DFT results

| compound | space group | case | functional | remark | result | lab value |
|---|---|---|---|---|---|---|
| EuAlF6 | Fm-3m, No. 225 | - | r2SCAN | - | density-of-states mass of conduction electrons 9.2 m_0; effective DOS Nc (T = 300 K) 7e+20 cm^-3; energy distance to the bottom of the conduction band of opposite spin 3.76 eV; hole effective mass 39 m_0; hole DOS effective mass 23 m_0; Nv at 300 K 2.7e+21 cm^-3 | - |
| Sr2TeS | P63/mmc | - | r2SCAN+rVV10 | - | C11 75.3 GPa; C12 27.4 GPa; C13 28.0 GPa; C33 79.5 GPa; C44 35.3 GPa | - |
| spinel cadmium indate | - | - | HSE06 | - | mean atomic volume 13.9 Å^3/atom | volume = 13.75 Å³/atom (diffraction) |
| Ba2FeO4 | P2_1/c, No. 14 | - | r2SCAN+U | - | magnetic moment per atom 0.00 μB/atom | - |
| Y3Zn | Immm, No. 71 | - | r2SCAN | - | Y 4d contribution to N(EF) in states per eV per Y atom 1.06; Zn 3d contribution to N(EF) in states per eV per Zn atom 0.018 | - |
| icosahedral boron arsenide (B6As) | - | sulfur-for-arsenic substitution (S_As) | r2SCAN with HSE06 band edges | - | full width at half maximum of the emission band at 300 K for hole capture at charge 0 0.35 eV | - |
| BaIr2Si9 | C2/c, No. 15 | - | r2SCAN | - | C46 -7.0 GPa | - |
| Li2HgSiSe4 | P-42m, No. 111 | - | HSE06 | - | calculated electronic band gap 2.10 eV | - |
| niobium oxynitride (NbON) | C2/m, No. 12 | - | r2SCAN | - | C11 239 GPa; C12 91.2 GPa; C13 124 GPa; C22 249 GPa; C23 91.9 GPa; C33 306 GPa | - |
| BaZn2O3 | Immm, No. 71 | thulium-for-barium substitution (Tm_Ba), growth conditions giving the lowest defect formation energy | r2SCAN with HSE06 band edges | - | defect formation energy at mid-gap 1.44 eV | - |
| GdPt2In | - | (10-10)-oriented film, ca. 8 Å thick, outermost gadolinium exchanged for yttrium | r2SCAN | - | spin polarisation of the electronic states near the Fermi level 3.00 %; maximum spin magnetic moment on a single atom 6.807 μB | - |
| KAlH4P4O14 | P-1 | holes | r2SCAN+SOC | - | 300 K Seebeck coefficient when doped to 1e+18 carriers per cubic centimeter 747 μV/K; 300 K Seebeck coefficient when doped to 1e+19 carriers per cubic centimeter 548 μV/K; 300 K Seebeck coefficient when doped to 1e+20 carriers per cubic centimeter 351 μV/K; 300 K Seebeck coefficient when doped to 1e+21 carriers per cubic centimeter 156 μV/K | - |
| rhombohedral Ba2BiTaO6 | - | - | r2SCAN | - | lowest optical phonon frequency at Γ (imaginary shown as negative) 24.91 cm-1; ⟨ε∞⟩ 5.135; mean long-wavelength refractive index 2.266; birefringence (ne − no) -0.022 | - |
| TiAu2Zn2 | Cmcm, No. 63 | - | r2SCAN | - | mean Bader basin volume V_Bader of Ti 10.3 Å^3; mean Bader basin volume V_Bader of Au 21.2 Å^3; mean Bader basin volume V_Bader of Zn 13.3 Å^3 | - |
| C6H5Cl2NaO4S | P2_1/c, No. 14 | chlorine vacancy (V_Cl), position 4e, fractional coordinates 0.42, 0.69, 0.92, with the crystal's decomposition phases as atomic reservoirs | r2SCAN+rVV10 with HSE06 band edges | further charges may be stable | formation energy (charge +1, Fermi level at VBM) 2.33 eV; formation energy (charge 0, Fermi level at VBM) 2.17 eV; formation energy (charge -1, Fermi level at VBM) 5.88 eV | - |
| Hf4CoPt | I422 | - | r2SCAN | - | density 14.1 g cm⁻³ | - |